Simulation summary

crystal	space group	case	theory	calculated E_g^dir [eV]	lab value
2H-SiC	P6₃mc	-	DFT (PBEsol)	3.859	SiC (cubic, F-43m): smallest direct gap = 6.0 eV (300 K)
indium gallium nitride InGaN₂	Cm	(010) facet, t_film = 5.0 Å	PBE0@PBE	2.360	In0.5Ga0.5N (alloy, wurtzite, P63mc): band gap = 1.75 eV (film, 295 K, optical absorption)
Tl₂ClBr	R-3m	(11-20) facet, t_film = 9.1 Å	hybrid DFT (HSE06)	3.754	-
wurtzite AlSb	P63mc	-	DFT (PBE)	0.930	AlSb (cubic): smallest direct gap = 2.3 eV (4.2 K, at the Γ point)
molybdenum telluride MoTe₂	-	2D slab, bilayer, one layer rotated by 180°, Te at the hollow site	rev-vdW-DF2	1.101	-
cubic Na₂S	-	at 2 GPa	DFT (PBE)	2.600	-
marcasite-type FeSe2	Pnnm	-	hybrid DFT (HSE06)	2.209	-
cubic BAs	-	at 4 GPa	MS2	3.954	BAs (F-43m) at ambient pressure: smallest direct gap = 4.12 eV (298 K, ellipsometry)
zirconium platinum germanide ZrPtGe	F-43m	uniaxial strain ∥ [110]: -2%	HSE06@PBE	2.215	-
bismuth telluride Bi₂Te₃	-	2D slab	RPBE+D3	1.318	-
cooperite (PtS)	-	at 10 GPa	GW (G0W0 from PBE)	0.701	PtS (P42/mmc) at ambient pressure: optical gap = 0.8 eV (300 K, direct)
Pb₂SSe	R-3m	(11-20) facet, t_film = 4.3 Å	DFT (PBEsol)	1.790	bulk PbS0.5Se0.5 (alloy, Fm-3m): band gap = 0.33 eV (300 K)
wurtzite CdTe	P6₃mc	-	HSE06@PBE	1.485	CdTe (P63mc): band gap = 1.47 eV (film, UV-Vis absorption)
zinc telluride ZnTe	-	uniaxial strain ∥ [111]: +2%	HSE06@PBE	2.074	unstrained ZnTe (F-43m): band gap = 2.26 eV (298 K)
SnCO₄	R-3m	-	HSE06@PBE	3.696	-
In2BP3	I-4m2	-	PBE+D3	0.318	-
BeSO4	I-4	+1.2% biaxial strain in the (001) plane	DFT (PBEsol)	7.130	-
GaBPSb	P3m1	biaxially strained by +4.5% in the (0001) plane	GW (G0W0 from PBEsol)	0.780	-
indium gallium aluminum arsenide In₂GaAlAs₄	P-42m	-	DFT (LDA)	0.289	-
C	Fd-3m	biaxially strained by -1% in the (001) plane	HSE06@PBE	6.877	unstrained C (diamond, Fd-3m): smallest direct gap = 7.2 eV (298 K)
hexagonal diamond Si	P63/mmc	+1.5% shear strain between [1-100] and [11-20]	GW (G0W0 from PBE)	1.565	unstrained Si (phase not stated): smallest direct gap = 3.4 eV (4.2 K, at the Γ point)
O3-NaRhO₂	-	-	DFT (LDA)	1.409	band gap = 1.8 eV (298 K, UV-vis diffuse reflectance)
Ga₃P₂Sb	I-4m2	-	PBEsol+D3	0.524	Ga3P2Sb (alloy, F-43m): band gap = 1.7 eV (film, spectroscopic ellipsometry)
lithium scandium sulfide LiScS₂	R-3m	-	hybrid DFT (HSE06)	3.666	-
zinc-blende BP	F-43m	-	DFT (PBEsol)	3.374	BP (F-43m): smallest direct gap = 4.25 eV (film, photo- and electroreflectance)
Ga2NP	Pmc21	-	HSE03	0.928	-
InAl3O6	R3	-1% biaxial strain in the (0001) plane	HSE06@PBE	5.626	-
B₂NP	Pmc2₁	-	DFT (PBEsol)	0.841	-
NiSi3P4	I-42m	+2% biaxial strain in the (001) plane	GW (G0W0 from PBE)	0.716	-
Zn₂SSe	P-4m2	biaxially strained by -3% in the (001) plane	DFT (LDA)	1.575	-
YScAlInN₄	Cm	under uniaxial strain of +2.4% in the [001] direction, other dimensions fixed	DFT (PBE)	1.492	-
rock-salt SrSe	Fm-3m	uniaxial strain ∥ [001]: +1.5%	GW (G0W0 from PBEsol)	4.066	unstrained SrSe (NaCl type, Fm-3m): smallest direct gap = 4.47 eV (single crystal, 2 K, direct gap at X point)